First-principles data

compound  space group  theory  result  experiment
2H-AgFeO$_2$  -  harmonic phonons in HSE06 (as a correction to r2SCAN's, with PBEsol+U's Born charges)  vibrational entropy at 298 K by HSE06 92.8 J/(mol K); harmonic heat capacity at 298 K by HSE06 81.2 J/(mol K); ratio of the lowest phonon gap's upper edge to its lower (1 if there is no gap) by HSE06 1; most imaginary phonon (negative, or 0 if there is none) by HSE06 0 cm⁻¹; mean phonon frequency by HSE06 304 cm⁻¹; zero-point energy by HSE06 56.6 meV per atom  -
KCuS2  P4/mbm  harmonic phonons in HSE06 (as a correction to r2SCAN's)  vibrational entropy at 298 K by HSE06 133.6 J/(mol K); harmonic heat capacity at 298 K by HSE06 91.2 J/(mol K); ratio of the lowest phonon gap's upper edge to its lower (1 if there is no gap) by HSE06 1.17; highest phonon at Γ without the LO shift by HSE06 393 cm⁻¹; most imaginary phonon (negative, or 0 if there is none) by HSE06 0 cm⁻¹; lowest optical phonon at Γ (negative if imaginary) by HSE06 29 cm⁻¹  -
ZrGeO$_4$  I4$_1$/a  harmonic phonons in HSE06 (as a correction to r2SCAN's)  vibrational entropy at 298 K by HSE06 93.6 J/(mol K); harmonic heat capacity at 298 K by HSE06 105.6 J/(mol K); ratio of the lowest phonon gap's upper edge to its lower (1 if there is no gap) by HSE06 1.02; highest phonon at Γ without the LO shift by HSE06 807 cm⁻¹; most imaginary phonon (negative, or 0 if there is none) by HSE06 0 cm⁻¹; lowest optical phonon at Γ (negative if imaginary) by HSE06 171 cm⁻¹  highest zone-centre phonon = 802 cm⁻¹ (powder, Raman spectroscopy)
MgFeSn$_2$O$_6$  P1  harmonic phonons in HSE06 (with PBEsol+U's Born charges)  vibrational entropy at 298 K by HSE06 179 J/(mol K); harmonic heat capacity at 298 K by HSE06 190 J/(mol K); ratio of the lowest phonon gap's upper edge to its lower (1 if there is no gap) by HSE06 1; highest phonon at Γ without the LO shift by HSE06 644 cm⁻¹; most imaginary phonon (negative, or 0 if there is none) by HSE06 0 cm⁻¹; lowest optical phonon at Γ (negative if imaginary) by HSE06 145 cm⁻¹  -
moganite (SiO$_2$)  C2/c  harmonic phonons in HSE06 (as a correction to r2SCAN's)  vibrational entropy at 298 K by HSE06 42.6 J/(mol K); harmonic heat capacity at 298 K by HSE06 44.1 J/(mol K); ratio of the lowest phonon gap's upper edge to its lower (1 if there is no gap) by HSE06 1.3; highest phonon at Γ without the LO shift by HSE06 1212 cm⁻¹; most imaginary phonon (negative, or 0 if there is none) by HSE06 0 cm⁻¹; lowest optical phonon at Γ (negative if imaginary) by HSE06 50 cm⁻¹  SiO2 (amorphous, glass): heat capacity = 45.3 J/(mol K) (311 K); SiO2 (phase not stated): standard entropy = 41.46 J/(mol K) (298 K); SiO2 (rutile (stishovite), P42/mnm): highest zone-centre phonon = 967 cm⁻¹ (Raman scattering)
Cu$_2$ZnSiSe$_2$S$_2$  C2  harmonic phonons in HSE06 (as a correction to r2SCAN's)  vibrational entropy at 298 K by HSE06 252.8 J/(mol K); harmonic heat capacity at 298 K by HSE06 180.0 J/(mol K); ratio of the lowest phonon gap's upper edge to its lower (1 if there is no gap) by HSE06 1.03; highest phonon at Γ without the LO shift by HSE06 497 cm⁻¹; most imaginary phonon (negative, or 0 if there is none) by HSE06 0 cm⁻¹; lowest optical phonon at Γ (negative if imaginary) by HSE06 72 cm⁻¹  -
warwickite-type MgFeO(BO$_3$)  -  harmonic phonons in HSE06 (as a correction to r2SCAN's, with PBEsol+U's Born charges)  vibrational entropy at 298 K by HSE06 100.8 J/(mol K); harmonic heat capacity at 298 K by HSE06 114.8 J/(mol K); ratio of the lowest phonon gap's upper edge to its lower (1 if there is no gap) by HSE06 1.02; highest phonon at Γ without the LO shift by HSE06 1435 cm⁻¹; most imaginary phonon (negative, or 0 if there is none) by HSE06 0 cm⁻¹; lowest optical phonon at Γ (negative if imaginary) by HSE06 97 cm⁻¹  -
Sr$_6$YRh(BO$_3$)$_6$  R$\bar{3}$  harmonic phonons in HSE06 (as a correction to r2SCAN's)  vibrational entropy at 298 K by HSE06 598 J/(mol K); harmonic heat capacity at 298 K by HSE06 538 J/(mol K); ratio of the lowest phonon gap's upper edge to its lower (1 if there is no gap) by HSE06 1.36; highest phonon at Γ without the LO shift by HSE06 1338 cm⁻¹; most imaginary phonon (negative, or 0 if there is none) by HSE06 0 cm⁻¹; lowest optical phonon at Γ (negative if imaginary) by HSE06 88 cm⁻¹  -
cubic BAs  F$\bar{4}$3m  harmonic phonons in HSE06 (as a correction to r2SCAN's)  vibrational entropy at 298 K by HSE06 30.4 J/(mol K); harmonic heat capacity at 298 K by HSE06 33.4 J/(mol K); ratio of the lowest phonon gap's upper edge to its lower (1 if there is no gap) by HSE06 1.95; highest phonon at Γ without the LO shift by HSE06 718 cm⁻¹; most imaginary phonon (negative, or 0 if there is none) by HSE06 0 cm⁻¹; lowest optical phonon at Γ (negative if imaginary) by HSE06 718 cm⁻¹  standard entropy = 31.5 J/(mol K) (298 K), heat capacity = 34.98 J/(mol K) (300 K, handbook value), highest zone-centre phonon = 698 cm⁻¹ (zinc blende, single crystal, 294 K, Raman spectroscopy)
MgNiGe2O6  C2/c  harmonic phonons in HSE06 (as a correction to r2SCAN's, with PBEsol+U's Born charges)  vibrational entropy at 298 K by HSE06 164 J/(mol K); harmonic heat capacity at 298 K by HSE06 179 J/(mol K); ratio of the lowest phonon gap's upper edge to its lower (1 if there is no gap) by HSE06 1.03; highest phonon at Γ without the LO shift by HSE06 851 cm⁻¹; most imaginary phonon (negative, or 0 if there is none) by HSE06 0 cm⁻¹; lowest optical phonon at Γ (negative if imaginary) by HSE06 118 cm⁻¹  -
stannite Cu2ZnSiS4  I-42m  harmonic phonons in HSE06 (as a correction to r2SCAN's)  vibrational entropy at 298 K by HSE06 225.6 J/(mol K); harmonic heat capacity at 298 K by HSE06 174.4 J/(mol K); ratio of the lowest phonon gap's upper edge to its lower (1 if there is no gap) by HSE06 1.24; highest phonon at Γ without the LO shift by HSE06 518 cm⁻¹; most imaginary phonon (negative, or 0 if there is none) by HSE06 0 cm⁻¹; lowest optical phonon at Γ (negative if imaginary) by HSE06 84 cm⁻¹  -
double perovskite Ba2MnWO6  Fm-3m  harmonic phonons in HSE06 (as a correction to r2SCAN's, with PBEsol+U's Born charges)  vibrational entropy at 298 K by HSE06 252 J/(mol K); harmonic heat capacity at 298 K by HSE06 204 J/(mol K); ratio of the lowest phonon gap's upper edge to its lower (1 if there is no gap) by HSE06 1.05; highest phonon at Γ without the LO shift by HSE06 836 cm⁻¹; most imaginary phonon (negative, or 0 if there is none) by HSE06 0 cm⁻¹; lowest optical phonon at Γ (negative if imaginary) by HSE06 84 cm⁻¹  highest zone-centre phonon = 810 cm⁻¹ (powder, Raman)
KNdMnWO6  P21  harmonic phonons in HSE06 (as a correction to r2SCAN's, with PBEsol+U's Born charges)  vibrational entropy at 298 K by HSE06 223 J/(mol K); harmonic heat capacity at 298 K by HSE06 199 J/(mol K); ratio of the lowest phonon gap's upper edge to its lower (1 if there is no gap) by HSE06 1.03; highest phonon at Γ without the LO shift by HSE06 851 cm⁻¹; most imaginary phonon (negative, or 0 if there is none) by HSE06 0 cm⁻¹; lowest optical phonon at Γ (negative if imaginary) by HSE06 86 cm⁻¹  -
MgZr(BO$_3$)$_2$  R$\bar{3}$  harmonic phonons in HSE06 (as a correction to r2SCAN's)  vibrational entropy at 298 K by HSE06 136 J/(mol K); harmonic heat capacity at 298 K by HSE06 155 J/(mol K); ratio of the lowest phonon gap's upper edge to its lower (1 if there is no gap) by HSE06 1.26; highest phonon at Γ without the LO shift by HSE06 1258 cm⁻¹; most imaginary phonon (negative, or 0 if there is none) by HSE06 0 cm⁻¹; lowest optical phonon at Γ (negative if imaginary) by HSE06 181 cm⁻¹  -
antifluorite Li$_2$Se  -  harmonic phonons in HSE06 (as a correction to r2SCAN's)  vibrational entropy at 298 K by HSE06 75.3 J/(mol K); harmonic heat capacity at 298 K by HSE06 65.4 J/(mol K); ratio of the lowest phonon gap's upper edge to its lower (1 if there is no gap) by HSE06 1.52; highest phonon at Γ without the LO shift by HSE06 348 cm⁻¹; most imaginary phonon (negative, or 0 if there is none) by HSE06 0 cm⁻¹; lowest optical phonon at Γ (negative if imaginary) by HSE06 280 cm⁻¹  standard entropy = 71.13 J/(mol K) (298.15 K), heat capacity = 71.47 J/(mol K) (298.15 K)
antifluorite K$_2$O  Fm$\bar{3}$m  harmonic phonons in HSE06 (as a correction to r2SCAN's)  vibrational entropy at 298 K by HSE06 103.5 J/(mol K); harmonic heat capacity at 298 K by HSE06 70.5 J/(mol K); ratio of the lowest phonon gap's upper edge to its lower (1 if there is no gap) by HSE06 1; highest phonon at Γ without the LO shift by HSE06 205 cm⁻¹; most imaginary phonon (negative, or 0 if there is none) by HSE06 0 cm⁻¹; lowest optical phonon at Γ (negative if imaginary) by HSE06 156 cm⁻¹  standard entropy = 94.1 J/(mol K) (298 K), heat capacity = 72 J/(mol K) (298 K)
ceria (CeO2)  Fm-3m  harmonic phonons in HSE06 (as a correction to r2SCAN's)  vibrational entropy at 298 K by HSE06 63.9 J/(mol K); harmonic heat capacity at 298 K by HSE06 61.2 J/(mol K); ratio of the lowest phonon gap's upper edge to its lower (1 if there is no gap) by HSE06 1.11; highest phonon at Γ without the LO shift by HSE06 451 cm⁻¹; most imaginary phonon (negative, or 0 if there is none) by HSE06 0 cm⁻¹; lowest optical phonon at Γ (negative if imaginary) by HSE06 266 cm⁻¹  standard entropy = 62.34 J/(mol K) (298 K), heat capacity = 61.5 J/(mol K) (298 K), highest zone-centre phonon = 464 cm⁻¹ (cubic fluorite, ceramic, 300 K, Raman scattering)
HfZrO4  P-4m2  harmonic phonons in HSE06 (as a correction to r2SCAN's)  vibrational entropy at 298 K by HSE06 117.0 J/(mol K); harmonic heat capacity at 298 K by HSE06 112.8 J/(mol K); ratio of the lowest phonon gap's upper edge to its lower (1 if there is no gap) by HSE06 1; highest phonon at Γ without the LO shift by HSE06 666 cm⁻¹; most imaginary phonon (negative, or 0 if there is none) by HSE06 0 cm⁻¹; lowest optical phonon at Γ (negative if imaginary) by HSE06 89 cm⁻¹  -
wurtzite BeO  -  harmonic phonons in HSE06 (as a correction to r2SCAN's)  vibrational entropy at 298 K by HSE06 13.4 J/(mol K); harmonic heat capacity at 298 K by HSE06 24.8 J/(mol K); ratio of the lowest phonon gap's upper edge to its lower (1 if there is no gap) by HSE06 1.07; highest phonon at Γ without the LO shift by HSE06 898 cm⁻¹; most imaginary phonon (negative, or 0 if there is none) by HSE06 0 cm⁻¹; lowest optical phonon at Γ (negative if imaginary) by HSE06 340 cm⁻¹  standard entropy = 14 J/(mol K) (298.15 K, evaluated compilation), heat capacity = 25.4 J/(mol K) (298.15 K), highest zone-centre phonon = 1097 cm⁻¹ (bromellite, Raman)
Cu$_2$ZnSiTe$_2$Se$_2$  C2  harmonic phonons in HSE06 (as a correction to r2SCAN's)  vibrational entropy at 298 K by HSE06 296.8 J/(mol K); harmonic heat capacity at 298 K by HSE06 187.2 J/(mol K); ratio of the lowest phonon gap's upper edge to its lower (1 if there is no gap) by HSE06 1.77; highest phonon at Γ without the LO shift by HSE06 397 cm⁻¹; most imaginary phonon (negative, or 0 if there is none) by HSE06 0 cm⁻¹; lowest optical phonon at Γ (negative if imaginary) by HSE06 60 cm⁻¹  -
GaRuO4  P21/c  harmonic phonons in HSE06 (as a correction to r2SCAN's, with PBEsol+U's Born charges)  vibrational entropy at 298 K by HSE06 96.6 J/(mol K); harmonic heat capacity at 298 K by HSE06 108.6 J/(mol K); ratio of the lowest phonon gap's upper edge to its lower (1 if there is no gap) by HSE06 1; highest phonon at Γ without the LO shift by HSE06 821 cm⁻¹; most imaginary phonon (negative, or 0 if there is none) by HSE06 0 cm⁻¹; lowest optical phonon at Γ (negative if imaginary) by HSE06 127 cm⁻¹  -
DyAl$_3$(BO$_3$)$_4$  R32  harmonic phonons in HSE06 (as a correction to r2SCAN's)  vibrational entropy at 298 K by HSE06 236 J/(mol K); harmonic heat capacity at 298 K by HSE06 290 J/(mol K); ratio of the lowest phonon gap's upper edge to its lower (1 if there is no gap) by HSE06 1.14; highest phonon at Γ without the LO shift by HSE06 1369 cm⁻¹; most imaginary phonon (negative, or 0 if there is none) by HSE06 0 cm⁻¹; lowest optical phonon at Γ (negative if imaginary) by HSE06 75 cm⁻¹  -
La$_2$Zr$_2$O$_7$  Fd$\bar{3}$m  harmonic phonons in HSE06 (as a correction to r2SCAN's)  vibrational entropy at 298 K by HSE06 245 J/(mol K); harmonic heat capacity at 298 K by HSE06 221 J/(mol K); ratio of the lowest phonon gap's upper edge to its lower (1 if there is no gap) by HSE06 1.17; highest phonon at Γ without the LO shift by HSE06 747 cm⁻¹; most imaginary phonon (negative, or 0 if there is none) by HSE06 0 cm⁻¹; lowest optical phonon at Γ (negative if imaginary) by HSE06 47 cm⁻¹  -
Ca2V3O8  C2/m  harmonic phonons in HSE06 (with PBEsol+U's Born charges)  vibrational entropy at 298 K by HSE06 222 J/(mol K); harmonic heat capacity at 298 K by HSE06 242 J/(mol K); ratio of the lowest phonon gap's upper edge to its lower (1 if there is no gap) by HSE06 1; highest phonon at Γ without the LO shift by HSE06 743 cm⁻¹; most imaginary phonon (negative, or 0 if there is none) by HSE06 0 cm⁻¹; lowest optical phonon at Γ (negative if imaginary) by HSE06 146 cm⁻¹  -
LuMoO$_4$  C2/c  harmonic phonons in HSE06 (with PBEsol+U's Born charges)  vibrational entropy at 298 K by HSE06 118.2 J/(mol K); harmonic heat capacity at 298 K by HSE06 113.4 J/(mol K); ratio of the lowest phonon gap's upper edge to its lower (1 if there is no gap) by HSE06 1.05; highest phonon at Γ without the LO shift by HSE06 832 cm⁻¹; most imaginary phonon (negative, or 0 if there is none) by HSE06 0 cm⁻¹; lowest optical phonon at Γ (negative if imaginary) by HSE06 109 cm⁻¹  -
FeAl2O4  I41/amd  harmonic phonons in HSE06 (with PBEsol+U's Born charges)  vibrational entropy at 298 K by HSE06 95.2 J/(mol K); harmonic heat capacity at 298 K by HSE06 119.7 J/(mol K); ratio of the lowest phonon gap's upper edge to its lower (1 if there is no gap) by HSE06 1; highest phonon at Γ without the LO shift by HSE06 786 cm⁻¹; most imaginary phonon (negative, or 0 if there is none) by HSE06 0 cm⁻¹; lowest optical phonon at Γ (negative if imaginary) by HSE06 177 cm⁻¹  FeAl2O4 (hercynite, Fd-3m): standard entropy = 117 J/(mol K) (298 K); FeAl2O4 (spinel, Fd-3m): heat capacity = 123.5 J/(mol K) (298.16 K)
CrO2  Pnma  HSE06, harmonic  vibrational entropy at 298 K by HSE06 40.5 J/(mol K); ratio of the lowest phonon gap's upper edge to its lower (1 if there is no gap) by HSE06 1; highest phonon at Γ without the LO shift by HSE06 791 cm⁻¹; most imaginary phonon (negative, or 0 if there is none) by HSE06 0 cm⁻¹; lowest optical phonon at Γ (negative if imaginary) by HSE06 59 cm⁻¹; mean phonon frequency by HSE06 437 cm⁻¹  CrO2 (P42/mnm): standard entropy = 51.045 J/(mol K) (298 K), highest zone-centre phonon = 682 cm⁻¹ (polarized Raman spectroscopy)
Sr$_6$CaSn(BO$_3$)$_6$  R$\bar{3}$  harmonic phonons in HSE06 (as a correction to r2SCAN's)  vibrational entropy at 298 K by HSE06 621 J/(mol K); harmonic heat capacity at 298 K by HSE06 544 J/(mol K); ratio of the lowest phonon gap's upper edge to its lower (1 if there is no gap) by HSE06 1.02; highest phonon at Γ without the LO shift by HSE06 1370 cm⁻¹; most imaginary phonon (negative, or 0 if there is none) by HSE06 0 cm⁻¹; lowest optical phonon at Γ (negative if imaginary) by HSE06 80 cm⁻¹  -
CaLu$_2$O$_4$  Pnma  harmonic phonons in HSE06 (as a correction to r2SCAN's)  vibrational entropy at 298 K by HSE06 163.1 J/(mol K); harmonic heat capacity at 298 K by HSE06 144.2 J/(mol K); ratio of the lowest phonon gap's upper edge to its lower (1 if there is no gap) by HSE06 1.1; highest phonon at Γ without the LO shift by HSE06 667 cm⁻¹; most imaginary phonon (negative, or 0 if there is none) by HSE06 0 cm⁻¹; lowest optical phonon at Γ (negative if imaginary) by HSE06 33 cm⁻¹  -
Sc$_6$WO$_{12}$  R$\bar{3}$  harmonic phonons in HSE06 (as a correction to r2SCAN's)  vibrational entropy at 298 K by HSE06 323 J/(mol K); harmonic heat capacity at 298 K by HSE06 353 J/(mol K); ratio of the lowest phonon gap's upper edge to its lower (1 if there is no gap) by HSE06 1.11; highest phonon at Γ without the LO shift by HSE06 859 cm⁻¹; most imaginary phonon (negative, or 0 if there is none) by HSE06 0 cm⁻¹; lowest optical phonon at Γ (negative if imaginary) by HSE06 135 cm⁻¹  standard entropy = 351 J/(mol K)
Gd2S3-type Sc$_2$O$_3$  -  harmonic phonons in HSE06 (as a correction to r2SCAN's)  vibrational entropy at 298 K by HSE06 84.5 J/(mol K); harmonic heat capacity at 298 K by HSE06 94.5 J/(mol K); ratio of the lowest phonon gap's upper edge to its lower (1 if there is no gap) by HSE06 1; highest phonon at Γ without the LO shift by HSE06 692 cm⁻¹; most imaginary phonon (negative, or 0 if there is none) by HSE06 0 cm⁻¹; lowest optical phonon at Γ (negative if imaginary) by HSE06 81 cm⁻¹  Sc2O3 (Ia-3): standard entropy = 77 J/(mol K) (298.15 K, evaluated compilation), highest zone-centre phonon = 669 cm⁻¹ (powder, Raman); Sc2O3 (cubic, Ia-3): heat capacity = 94 J/(mol K)
chrysoberyl (BeAl$_2$O$_4$)  -  harmonic phonons in HSE06 (as a correction to r2SCAN's)  vibrational entropy at 298 K by HSE06 65.1 J/(mol K); harmonic heat capacity at 298 K by HSE06 103.6 J/(mol K); ratio of the lowest phonon gap's upper edge to its lower (1 if there is no gap) by HSE06 1; highest phonon at Γ without the LO shift by HSE06 975 cm⁻¹; most imaginary phonon (negative, or 0 if there is none) by HSE06 0 cm⁻¹; lowest optical phonon at Γ (negative if imaginary) by HSE06 161 cm⁻¹  standard entropy = 66.27 J/(mol K), heat capacity = 105.4 J/(mol K) (chrysoberyl, 298.15 K)